Bismuth
Electron affinity: 0.94 eV

Astatine
Electron affinity: 2.42 eV

Radon
Electron affinity: no stable anion

Thorium
Electron affinity: 0.61 eV

Uranium
Electron affinity: 0.31 eV